[hybrid DFT (HSE06)] Pb4MnTi3O12 (No. 107): theoretical band gap with spin-orbit coupling = 2.19 eV
[hybrid DFT (HSE06)] bixbyite indium oxide (No. 206), oxygen-site carbon (remark: at or just beyond a band edge in HSE06): transition level above valence band (+2/-1) = 2.73 eV, transition level below conduction band (+2/-1) = -0.13 eV
[DFT (r2SCAN)] La2Pd4Sb3As (No. 115): electrons per atom (filled shells, As 4p) = 3.5, band centre from the Fermi level (filled shells, As 4p) = -3.76 eV
[DFT (r2SCAN)] SrFeIrAs2 (No. 119): formation energy = -0.63 eV per atom
[DFT (r2SCAN)] La3YO6 (No. 206): electronic permittivity by r2SCAN = 3.96
[DFT (r2SCAN)] aluminum chromate (No. 60): theoretical band gap = 2.51 eV
[hybrid DFT (HSE06)] MnCuGa, film, in (11-20) orientation,, about 8 Å thick, with Li for the outermost Cu: density of states within about 0.2 eV of the Fermi level = 0.287 states/eV per atom, spin polarisation near the Fermi level = -23.16 %, largest spin moment on one atom = 4.081 μB
[r2SCAN+rVV10] RbPt2S3 (No. 164): volume = 23.9 Å³ per atom
[CHGNet 0.3.0 (machine-learned potential)] Co4AlIn2Ge (No. 47), +3% biaxial strain in the (001) plane: volume = 14.0 Å³ per atom
[DFT (r2SCAN)] In3GaP4 (No. 25): lowest optical phonon at the zone centre (negative if imaginary) = 65.61 cm⁻¹, mean lattice thermal conductivity at 300 K = 40.94 W/(m K), mean lattice thermal conductivity at 300 K with a single isotope of each element = 41.65 W/(m K)
[r2SCAN+rVV10] I4/mmm SnF4(001) covered by Cmcm ZrSi(010) (remark: this method failed a lab check: work of separation): work of separation = 0.38 J/m²
[r2SCAN+rVV10] SrLaPt (No. 59): mean Bader basin volume (Sr) = 33.4 Å³, mean Bader basin volume (La) = 31.6 Å³, mean Bader basin volume (Pt) = 44.7 Å³
[DFT (r2SCAN)] Mo3GaB3 (No. 63), neutral missing gallium atom: change of the net moment by a vacancy = 0.00 μB
[DFT (r2SCAN)] SrAu2Zn5 (No. 71): states at the Fermi level = 0.38 per eV per atom
[DFT (r2SCAN)] Li4(OH)3Cl (No. 11): highest polar longitudinal frequency = 3799 cm-1
[DFT (r2SCAN)] SrIn2ZrN4 (No. 166): volume = 15.2 Å³ per atom
[DFT (r2SCAN)] La2Sc2Ge2H (No. 139): resistivity times mean free path along worst axis = 63.1 ×10⁻¹⁶ Ω m², spin polarisation of current = 51 %
[DFT (r2SCAN)] Pr2ThS5 (No. 62): mean phonon frequency (Pr) = 106 cm-1, mean phonon frequency (Th) = 104 cm-1, mean phonon frequency (S) = 225 cm-1
[DFT (r2SCAN)] lithium antimonide (No. 225): volume = 17.4 Å³ per atom [expt.: volume 17.64 Å³/atom (diffraction)]
[DFT (r2SCAN)] Er3Si5/InGaP2(110) interface: interface energy = -0.186 J/m²
[r2SCAN+U] CaBiCrO5 (Pbca): other spins edge below the valence band top = 1.87 eV, other spins edge above the conduction band bottom = 0.89 eV
[DFT (r2SCAN)] HfNb4S8 (No. 194): cohesive energy with spin-orbit coupling = 5.68 eV/atom
[HSE06 + SOC] junction between MgTe and Cd0.4375Mg0.5625Te grown on CdTe(001): electron barrier from the first layer into the second = -0.489 eV, hole barrier from the first layer into the second = -0.306 eV, theoretical first layer's gap = 2.935 eV, theoretical second layer's gap = 2.139 eV
[DFT (r2SCAN)] Sc2AuSi2 (No. 12): elastic constant (C11) = 202 GPa, elastic constant (C12) = 91.8 GPa, elastic constant (C13) = 71.2 GPa, elastic constant (C22) = 202 GPa, elastic constant (C23) = 74.8 GPa, elastic constant (C33) = 193 GPa
[DFT (r2SCAN)] Zr4PtZn (I422): interband ε2 (3 eV) = 12, interband ε2 (5 eV) = 8.8
[hybrid DFT (HSE06)] HgCdS2 (P-4m2): electronic permittivity = 6.36, refractive index = 2.52, birefringence = 0.025, reflectance below the gap = 0.187, electronic polarisability = 15.5 Å³ per formula unit
[DFT (r2SCAN)] La3Fe (No. 2): unscreened plasma energy of free electrons = 2.22 eV, least unscreened plasma energy over polarisations = 1.91 eV, lowest plasmon = 10.13 eV, plasmonic quality −ε1/ε2 at 633 nm = 0.04, sunlight absorbed by an opaque piece = 42 %, daylight through a 10 nm film = 21 %
[AM05] NaLa2TlTe4 (No. 10): lowest optical phonon at the zone centre (negative if imaginary) = 35.63 cm⁻¹
[r2SCAN with HSE06 band edges] BaCa2MgSi2O8 (No. 147), missing oxygen atom, site 6g at 0.12 0.35 0.68 (remark: further charges may be stable): zero phonon line (hole capture at charge +1) = 3.67 eV, relaxation energy (hole capture at charge +1) = 2.82 eV, mean phonon energy (hole capture at charge +1) = 42 meV, lower bound on the Huang Rhys factor (hole capture at charge +1) = 67.1, classical barrier to nonradiative capture (hole capture at charge +1) = 0.06 eV
[DFT (r2SCAN)] Mn5Ge3B (No. 193): quadrupole coupling size (B) = 0.391 MHz, highest NQR line (B) = 0.196 MHz
[DFT (r2SCAN)] RhPd6Ag (No. 12): Curie temperature = 489 K, mean field temperature = 685 K, Curie Weiss temperature = 549 K, magnon bandwidth = 923 meV
[DFT (r2SCAN)] Al(SeO4)F (No. 15): distance to the next valence band = 0.18 eV